formula	space group	case	method	result	experiment
Cu₆NbS₈Ta	P4̄m2	-	DFT (r2SCAN)	Pugh ratio (K/G) 1.57; vl 4.16 km s⁻¹; shear-wave speed cs 2.44 km s⁻¹; average acoustic velocity 2.70 km s⁻¹; Debye temperature (ΘD) 293 K; minimum lattice thermal conductivity κ_min 0.67 W m-1 K-1	-
AgSe₈Y₅	F4̄3m	-	r²SCAN+rVV10 and r²SCAN	mean LO phonon frequency ωLO 27 meV	-
KTl	P6₃/mmc	-	DFT (r2SCAN)	number of 3p electrons per potassium atom in filled states 6.0; K 3p-band center vs. EF (occupied states) -15.92 eV; number of 6s electrons per thallium atom in filled states 1.5; Tl 6s-band center vs. EF (occupied states) -6.51 eV; number of 6p electrons per thallium atom in filled states 2.2; Tl 6p-band center vs. EF (occupied states) -1.77 eV	-
F₆GaIn	R3̄	-	DFT (r2SCAN)	energy above the ground-state hull 0.0 meV atom⁻¹; energy of cohesion 4.17 eV per atom; density 4.78 g/cm³	-
Cs₂O₄Zn₃	Ibam	-	DFT (r2SCAN)	number of 5p electrons per cesium atom in filled states 5.9; mean energy of the filled cesium 5p states measured from the valence band edge -7.91 eV; number of 3d electrons per zinc atom in filled states 9.9; mean energy of the filled zinc 3d states measured from the valence band edge -4.73 eV; number of 2p electrons per oxygen atom in filled states 5.4; mean energy of the filled oxygen 2p states measured from the valence band edge -1.96 eV	-
MnNi₆Pt₅	Cmmm	-	DFT (r2SCAN)	unscreened plasma frequency 5.46 eV; rms band velocity at the Fermi level 3.77 ×10⁵ m/s; λ × ρ0 8.43 ×10⁻¹⁶ Ω m²; minimum plasma frequency 4.93 eV; Drude plasma energy (maximum over directions) 5.73 eV; ρ0λ along the best axis 7.70 ×10⁻¹⁶ Ω m²	-
Ga₂N₅Sc₂Y	R3m	-	DFT (r2SCAN)	density 5.720 g/cm³; average nearest-neighbour interatomic distance 2.222 angstrom; cell parameter a 3.185 angstrom; lattice constant c 38.48 angstrom; average of the 6 shortest interatomic distances from the Ga site 2.187 angstrom	-
Al₄As₂O₉	Pbam	hole carriers	HSE06+SOC	S at carrier concentration 1e+18 cm⁻³ and T = 600 K 812 μV/K; S at carrier concentration 1e+19 cm⁻³ and T = 600 K 614 μV/K; S at carrier concentration 1e+20 cm⁻³ and T = 600 K 416 μV/K; S at carrier concentration 1e+21 cm⁻³ and T = 600 K 218 μV/K	-
BaAgSn2S6	C2/c	-	r²SCAN+rVV10	number of 5p electrons per tin atom in filled states 1.9; number of 3p electrons per sulfur atom in filled states 4.8; S 3p-band center vs. EF (occupied states) -2.61 eV	-
C₁₆H₁₄CuO₆	P2₁/c	-	r²SCAN+rVV10	Js 0.035 T	-
BaCl₄HgMn	P2₁/m	-	r²SCAN+U+rVV10	atomic volume 29.7 Å3/atom	-
In2UI4Cl2	C2/m	-	r²SCAN+rVV10	Js 0.069 T	-
La3AgO6	P2/m	-	DFT (r2SCAN)	G-modulus 43.0 GPa; Young's modulus of elasticity 115 GPa; Poisson coefficient 0.34; density 6.65 g/cm³; K 113 GPa; AU 3.0	-
Hf₃S₈Sr₂	C2/m	evaluated at temperature T = 300 K	r²SCAN+rVV10	force from third-order IFCs as % of that from second-order IFCs at classical thermal displacements 18; 100 × τ_4ph⁻¹/τ_total⁻¹ for heat-carrying modes 6; percent of lattice heat conduction due to interband phonon tunneling 4	-
GaIrLaO₆	P3̄1c	-	DFT (r2SCAN)	maximum phonon frequency 737 cm-1; DOS-weighted average phonon frequency ωav 349 cm-1; ΘD from the first moment of the phonon DOS 669 K; max. phononic bandgap width 34 cm-1; zero-point vibrational energy 64.9 meV atom⁻¹; cv at 298 K 0.347 kJ/(kg K)	-
Au₂CaLa₃	Pmc2₁	(001) slab, Ca termination above La	DFT (r2SCAN)	WF 2.69 eV	-
C₃GeNb₃Sn	Amm2	-	PET-MAD-S 1.6 (machine-learned potential)	lowest optical phonon frequency at Γ (imaginary shown as negative) 55.49 cm-1	-
PtTe	R3̄m	-	BEEF-vdW	atomic volume 24.6 Å3/atom	volume = 22.65 Å³/atom (diffraction)
Br₉Ge₂K₃Sn	P3̄m1	-	r²SCAN+rVV10 shifted to the HSE06 gap	refractive index n (λ → ∞) 2.62; ion-clamped dielectric constant 6.87; RI at 589 nm 2.88; birefringence in the long-wavelength limit 0.028; birefringence value (Δn) at λ = 589 nm 0.070; direct absorption onset at α = 1 μm⁻¹ 0.79 eV	-
AsGaNi₆	P4/mmm	-	DFT (r2SCAN)	small-sphere absorption in water over the 400–700 nm range 17 μm²/μm³; small-sphere absorption in water over the 700–1350 nm range 2.3 μm²/μm³	-
hexagonal B₂Nb	-	-	DFT (r2SCAN)	atomic volume 9.2 Å3/atom	-
tetragonal zircon BiVO4	I41/amd	-	hybrid DFT (HSE06)	theoretical bandgap energy 3.74 eV	-
Ag₃I₈Np	R3̄m	-	r²SCAN+rVV10	total magnetic moment per atom 0.17 μB/atom	-
CaZrN2	R-3m	at 300 K	DFT (r2SCAN)	phononic part of the thermal conductivity 13 W m-1 K-1; isotopically pure lattice thermal conductivity 13 W m-1 K-1; lattice thermal conductivity at a grain size of 100 nm 8.9 W m-1 K-1; lattice thermal diffusivity αL 5.1 mm²/s; volumetric specific heat at constant volume 2.48 MJ/(m³ K); heat-capacity-weighted phonon–phonon linewidth in per cent of frequency 2.2	-
O₆Sn₂Ti	P4₂/mnm	electron carriers	HSE06+SOC	max. power factor/τ (T = 600 K) 16 ×10¹⁰ W/(m K² s); max. power factor/τ (T = 900 K) 29 ×10¹⁰ W/(m K² s)	-
O₁₂Tl₂W₃Zr	C2	-	DFT (r2SCAN)	number of 6s electrons per thallium atom in filled states 1.9; mean energy of the filled thallium 6s states measured from the valence band edge -2.44 eV; number of 6p electrons per thallium atom in filled states 0.4; mean energy of the filled thallium 6p states measured from the valence band edge -2.17 eV; number of 4d electrons per zirconium atom in filled states 1.7; mean energy of the filled zirconium 4d states measured from the valence band edge -2.92 eV	-
AgPt₅Zn₆	Cmmm	neutral platinum-site vacancy (V_Pt) (site 1 of 3), 36 atoms per supercell	DFT (PBEsol)	density of states N(E) averaged over approximately EF ± 0.4 eV 0.241 states/eV per atom	-
Sn₃Ti₂	Cmce	(100) slab, TiSn termination above TiSn₂	DFT (r2SCAN)	WF 3.99 eV	-
TiRu (100) [Pm3̄m]/Ti₃InN (100) [Pm3̄m] interface	-	-	r²SCAN+rVV10	work of separation 6.13 J m⁻²; minimum atom–atom distance between film and substrate 2.07 angstrom; ΔΦ (TiRu relative to Ti₃InN) 0.34 eV	-
Cu3MnS4	P-43m	-	DFT (r2SCAN)	AFM ordering temperature (TN) 19 K; mean-field critical temperature 33 K; Weiss constant θ 2.3 K; spin-wave bandwidth 21 meV; highest magnon speed 3.5 km s⁻¹	-
CoCrFe₂	P4/mmm	-	DFT (r2SCAN)	number of 3d electrons per chromium atom in filled states 5.0; Cr 3d-band center vs. EF (occupied states) -2.77 eV; number of 3d electrons per iron atom in filled states 6.7; Fe 3d-band center vs. EF (occupied states) -2.90 eV; number of 3d electrons per cobalt atom in filled states 7.9; Co 3d-band center vs. EF (occupied states) -2.27 eV	-
C₁₁H₁₂ClN₃S₂	P1̄	-	r²SCAN+rVV10	elastic modulus c24 3.0 GPa; elastic modulus c25 -1.7 GPa; elastic modulus c26 -4.9 GPa; elastic modulus c34 3.9 GPa; elastic modulus c35 1.9 GPa; elastic modulus c36 -0.5 GPa	-